| crystal | space group | case | method | remark | result | lab value |
|---|---|---|---|---|---|---|
| L12-ordered CoPt3 | - | - | r2SCAN+rVV10 | - | volume per atom 14 Å³/atom | volume = 14.06 Å³/atom (diffraction) |
| TaFeCoPt | Pmmm | - | r2SCAN meta-GGA | - | shear elastic modulus 131 GPa; tensile modulus 333 GPa; Poisson's ratio σ 0.27; D_calc 15.2 g cm⁻³; bulk modulus 239 GPa; elastic anisotropy index Aᵁ 0.56 | - |
| HfPd8In2 | C2/m | - | r2SCAN meta-GGA | - | maximum ρλ over the transport axes 18.7 ×10⁻¹⁶ Ω m² | - |
| Zn2PdF6 | P-31m | T = 300 K | r2SCAN meta-GGA | - | 50% thermal conductivity accumulation frequency 55 cm⁻¹; 90% thermal conductivity accumulation frequency 150 cm⁻¹ | - |
| MnRh6Ga | P4/mmm | - | r2SCAN meta-GGA | - | plasma frequency 3.83 eV; root-mean-square Fermi velocity 3.27 ×10⁵ m/s; ρ·λ 12.3 ×10⁻¹⁶ Ω m²; ħω_p,min 3.70 eV; plasma frequency along the direction where it is highest 3.90 eV; resistivity × MFP along the best axis 12.0 ×10⁻¹⁶ Ω m² | - |
| CuBe2BS4 | Pmn21 | - | r2SCAN+rVV10 | - | net magnetization 0.0 μB/atom | - |
| NaKPdH2 | I4mm | - | HSE06 hybrid DFT | doubtful: it includes the strain energy of another functional's geometry | heat of formation -0.3 eV/atom | - |
| Hf2GeSb3 | P-4m2 | - | r2SCAN meta-GGA | - | CIELAB lightness L* 78; CIELAB red-green coordinate a* -2; CIELAB b* 1; chroma (C*_ab) 3 | - |
| MgHg2S3 | Imm2 | (010) surface | HSE06, as a correction to r2SCAN+rVV10 | - | surface ionization energy (HSE06) 6.70 eV; electron affinity χ of the lowest-energy surface calculated with HSE06 5.16 eV | - |
| CaMgZnAl | F-43m | - | r2SCAN meta-GGA | - | distance between the nearest calcium and zinc atoms 3.02 Å; distance between the nearest magnesium and aluminum atoms 3.02 Å; distance between the nearest magnesium and zinc atoms 3.02 Å | - |
| Mg2Pt3Zn2 | C2/m | - | r2SCAN meta-GGA | - | electronic DOS at the Fermi energy 0.30 per eV per atom | - |
| Ba2Au4Zn3Ge | P-4m2 | - | r2SCAN meta-GGA | - | spectral reflectance R(λ) at 450 nm 68 %; spectral reflectance R(λ) at 550 nm 65 %; spectral reflectance R(λ) at 633 nm 71 %; spectral reflectance R(λ) at 650 nm 69 % | - |
| tetragonal stannous oxide | P4/nmm | B_i migration, 1+ charge state | r2SCAN meta-GGA | r2SCAN's barrier changed by +0.57 eV from the smaller supercell to the larger, so it may not be converged in the cell's size | migration energy barrier E_m parallel to the (0 0 1) plane 1.33 eV; upper-bound migration barrier for 3D percolation 3.27 eV | - |
| Cr2FeC | Pnma | - | r2SCAN meta-GGA | - | saturation magnetization 0.41 T; spin polarization at E_F 3 % | - |
| Cu4ZnGe | Cmcm | - | r2SCAN meta-GGA | - | bare conduction-electron plasma energy E_p 6.79 eV; lowest principal unscreened plasma frequency 5.55 eV; energy of the lowest-lying plasmon 14.86 eV; quasi-static Q_LSPR (−ε_1/ε_2) at 633 nm 1.1; solar absorptance of an opaque sample 23 %; daylight transmittance of a 10 nm film 27 % | - |
| ordered Ba0.5Sr0.5MgGe | P4mm | - | r2SCAN meta-GGA | - | elastic stiffness constant C11 88.2 GPa; elastic stiffness constant C12 11.8 GPa; elastic stiffness constant C13 24.7 GPa; elastic stiffness constant C33 55.8 GPa; elastic stiffness constant C44 25.9 GPa; elastic stiffness constant C66 37.3 GPa | - |
| CaLu2O4 | Fd-3m | T = 600 K | r2SCAN meta-GGA | - | lattice component of thermal conductivity (κ_l) 6.8 W m⁻¹ K⁻¹; κ_lat without phonon-isotope scattering 6.8 W m⁻¹ K⁻¹; lattice thermal conductivity at a grain size of 100 nm 3.9 W m⁻¹ K⁻¹; lattice thermal diffusivity (D_lat) 2.6 mm²/s; C_V per unit volume 2.62 MJ/(m³ K); mode-heat-capacity-weighted average anharmonic linewidth as a percentage of frequency 3.8 | - |
| C6H14Cl4CoAs2 | P21/c | - | rVV10 | - | volume per atom 12 Å³/atom | - |
| YbBi2 | Cmcm | neutral point defect V_Bi, Wyckoff position 4c at (0, 0.74, 0.25), Bi-rich limit | r2SCAN+rVV10 | - | unrelaxed E_form 1.15 eV; change in net magnetic moment 0.0 μ_B | - |
| BaRh(SO4)2 | P-1 | - | r2SCAN meta-GGA | - | n-type DOS effective mass 5.4 m₀; effective density of states in the conduction band at 300 K 3.1e+20 per cm³; energy offset of the next same-spin conduction band 2.34 eV; separation between the spin-up and spin-down conduction band minima 0.14 eV; valence-band hole effective mass 12 m₀; hole DOS effective mass 8.7 m₀ | - |
| Ta2Te | P4/nmm | - | PBEsol + SOC | - | superconducting gap parameter Δ 0.38 meV; relative spread of the superconducting gap 31 %; superconducting London penetration depth 100 nm; superconducting coherence length 86 nm; γ (with electron-phonon mass enhancement) 9.1 mJ/(K² mol of formula units); N(E_F) for both spins 0.79 per eV per atom | - |
| MnFeGa | Pnma | - | r2SCAN meta-GGA | - | net magnetization 1.9 μB/atom | - |
| Sr2CaBN3 | P4/mmm | holes | HSE06 + SOC | - | thermopower at 300 K for a doping level of 1e+18 cm⁻³ 598 μV K⁻¹; thermopower at 300 K for a doping level of 1e+19 cm⁻³ 400 μV K⁻¹; thermopower at 300 K for a doping level of 1e+20 cm⁻³ 207 μV K⁻¹; thermopower at 300 K for a doping level of 1e+21 cm⁻³ 43 μV K⁻¹ | - |
| K4SnAs2F14 | P-1 | - | r2SCAN meta-GGA | - | n-type DOS effective mass 3.9 m₀; effective density of states in the conduction band at 300 K 1.9e+20 per cm³; energy of the next conduction band above the lowest one 0.50 eV; valence-band hole effective mass 22 m₀; hole DOS effective mass 16 m₀; effective density of states for holes at T = 300 K 1.6e+21 per cm³ | - |
| CeHIBr | P-3m1 | - | r2SCAN+rVV10 | - | net magnetization 0.2 μB/atom | - |
| film of BN(0001) (P63/mmc) on ThS2(100) (Pnma), fit 2 | - | - | r2SCAN+rVV10 with HSE06 band edges | - | valence band step from ThS2 to BN 0.202 eV; conduction band step from ThS2 to BN 4.07 eV | - |
| YMoN3 | P21/m | - | r2SCAN + SOC | - | intrinsic thermopower at 900 K 49 μV K⁻¹ | - |
| AgRhS2 | R-3m | - | r2SCAN meta-GGA | - | in-plane (ab) hole effective mass 1.7 m₀; c-axis hole mass m_h,c 0.90 m₀ | - |
| PbSnP4N8 | Cm | - | r2SCAN+rVV10 | - | shear elastic modulus 63 GPa; tensile modulus 153 GPa | - |
| BaB5C2N2H3 | Cm | - | HSE06 hybrid DFT | - | theoretical electronic band gap 2.9 eV | - |
| BiScO3/BaZrO3 interface on a (001) LaInO3 substrate | - | - | a dielectric-dependent hybrid + SOC | this method failed a lab check: barrier for electrons | conduction band step from BiScO3 to BaZrO3 1.021 eV | - |
| RhSi on diamond(111) | - | - | r2SCAN with HSE06 band edges | this method failed its lab check | Schottky barrier to the conduction band 4.41 eV; Schottky barrier to the valence band 0.88 eV | - |